According to DFT (r2SCAN), Co2Ga3Mn [P4/mmm, #123] has a volume of 12.4 Å³/atom.
At the DFT (PBEsol) level, tetragonal STl [I4/mcm, #140] shows a volume of 25.3 Å³/atom. In the lab, it shows a volume of 25.76 Å³/atom (diffraction).
At the DFT (PBEsol) level, tetragonal SiS2 [I-42d] (-1.6% biaxial strain in the (100) plane) shows a volume of 21.1 Å³/atom. When unstrained SiS2 (I-42d) is measured, the volume is 21.34 Å³/atom (diffraction).
At the r2SCAN+rVV10 level, BiF6NO [R3, #146] shows a volume of 13.6 Å³/atom.
At the MACE-MPA-0 (machine-learned potential) level, hexagonal diamond Sn [P63/mmc, #194] (biaxially strained by -1.5% in the (0001) plane) shows a volume of 34.8 Å³/atom. Experimentally, unstrained Sn (I41/amd) has a volume of 27.05 Å³/atom (diffraction).
At the LDA+U level, KO6RbU2 [Fm-3m, #225] (uniaxial strain ε = +3% along [111]) shows a volume of 15.9 Å³/atom.
According to DFT (r2SCAN), Mg2PdSi2 [P4/mbm] has a volume of 16.7 Å³/atom.
According to DFT (r2SCAN), F6InMnV [P312, #149] has a volume of 16.5 Å³/atom.
At the DFT (r2SCAN) level, perovskite O3PrSc shows a volume of 13.2 Å³/atom. When O3PrSc (Pnma) is measured, the volume is 13.01 Å³/atom (298 K, diffraction).
At the r2SCAN+rVV10 level, AlC2Zr3 [P-3m1, #164] shows a volume of 15.8 Å³/atom.
According to r2SCAN+U, HfO30V11 [Pm, #6] has a volume of 12.8 Å³/atom.
At the r2SCAN+D3(BJ) level, Te2Zr [P63mc, #186] shows a volume of 31.5 Å³/atom.
At the PET-OMat-S+D3(BJ) (machine-learned potential) level, Cl6PtSr [R-3m, #166] shows a volume of 25.8 Å³/atom.
According to PBE0, β-AlLi has a volume of 15.8 Å³/atom.
According to DFT (r2SCAN), Ag2AuBa2 [C2/m, #12] has a volume of 32.1 Å³/atom.
At the SevenNet-l3i5 (machine-learned potential) level, Cr3Nb7 [C2/m] (remark: doubtful: it relaxed to a cell whose proportions differ from the given one's by over 8%) shows a volume of 16.8 Å³/atom.
At the DFT (r2SCAN) level, La2O7Zr2 [Fd-3m, #227] (biaxially strained by +1% in the (001) plane) shows a volume of 14.5 Å³/atom. Measurements on unstrained La2O7Zr2 (Fd-3m) find a volume of 14.26 Å³/atom (diffraction).
At the DFT (r2SCAN) level, GaNbO4 [Cmmm, #65] shows a volume of 10.9 Å³/atom. Experimentally, GaNbO4 (C2) has a volume of 12.59 Å³/atom (diffraction).
According to SevenNet-0 (machine-learned potential), BaPb3O4 [I4mm] (-0.75% uniaxial strain along [100]) has a volume of 21.3 Å³/atom.
At the DFT (r2SCAN) level, AgAs4Ca2Cd3 [P-3m1, #164] shows a volume of 23.7 Å³/atom.
According to PET-OMat-S (machine-learned potential), CoIn2NiSb2 [R3m, #160] (biaxially strained by -1% in the (10-10) plane) has a volume of 20.0 Å³/atom.
According to PET-OMat-S (machine-learned potential), Tl2MnBr4Cl2 [I4/mmm] has a volume of 30.3 Å³/atom.
According to DFT (r2SCAN), Bi2MoO6 [Cmce, #64] has a volume of 13.4 Å³/atom. In experiments on Bi2MoO6 (Pca21), the volume is 13.64 Å³/atom (diffraction).
According to HSE06+D3, zinc blende BeSe has a volume of 16.4 Å³/atom.
According to HSE06+D3, CH4N2S [P21/c, #14] has a volume of 11.9 Å³/atom. As measured, it has a volume of 11.88 Å³/atom (diffraction).
At the PET-OMat-S (machine-learned potential) level, Fe2Ir [C2/m] shows a volume of 12.7 Å³/atom.
At the DFT (r2SCAN) level, GeIrPtSi3 [Cm, #8] shows a volume of 16.1 Å³/atom.
According to MS0, PdSiZr [Pnma, #62] has a volume of 16.2 Å³/atom.
According to r2SCAN+U, AcCs2O6Pu [Fm-3m, #225] has a volume of 18.6 Å³/atom.
At the HSE06+D3(BJ) level, Zr3S3Se2Te [R3] shows a volume of 23.5 Å³/atom.
According to r2SCAN+rVV10, S2Sb2Te [R-3m, #166] has a volume of 27.0 Å³/atom.
At the DFT (r2SCAN) level, Ru2ZnSi [Cmcm] shows a volume of 12.8 Å³/atom.